Calculated properties

formula  symmetry  system  theory  remark  result  lab value
Sc4GeO8  C2/m  (100) face, 15.1 Å film  LDA  doubtful: it includes the strain energy of another functional's geometry  surface energy 1.19 J m-2  -
amorphous Ta53Nb47 oxide  -  -  r2SCAN+rVV10  a learned potential made the glass; the cells have voids  specific mass 5.56 g/cm3  -
SO3  P21/c  -2% uniaxial strain along [001]  HSE06+BSE  -  Eb (lowest direct exciton) 2.164 eV; lowest dipole-allowed exciton energy 5.858 eV; n at 589 nm including e–h interaction 1.709  -
C13H12BrN3O4  Cc  -  r2SCAN+rVV10  -  average electron effective mass 38.00 m0  -
Mg2Be2Al2Te7  C2  -  r2SCAN  -  elastic shear modulus 21 GPa; elastic modulus 53 GPa  -
Na2Mo3Te3O16  C2  -  HSE06  -  theoretical band gap Eg 3.72 eV  band gap = 2.95 eV
silver vanadium sulfide (AgV4S8)  C2/m  -  r2SCAN  -  mean Bader charge on silver atoms 0.56 e; mean Bader charge on vanadium atoms 1.56 e; mean Bader charge on sulfur atoms -0.85 e  -
W-Ta-Cu metallic glass (24 at.% Ta and 12 at.% Cu, balance W)  -  -  r2SCAN  a learned potential made the glass  harmonic specific heat at 100 K 0.106 J/g·K; harmonic specific heat at 150 K 0.126 J/g·K; harmonic specific heat at 200 K 0.135 J/g·K; harmonic specific heat at 250 K 0.139 J/g·K; harmonic specific heat at room temperature 0.142 J/g·K; harmonic specific heat at 400 K 0.144 J/g·K  -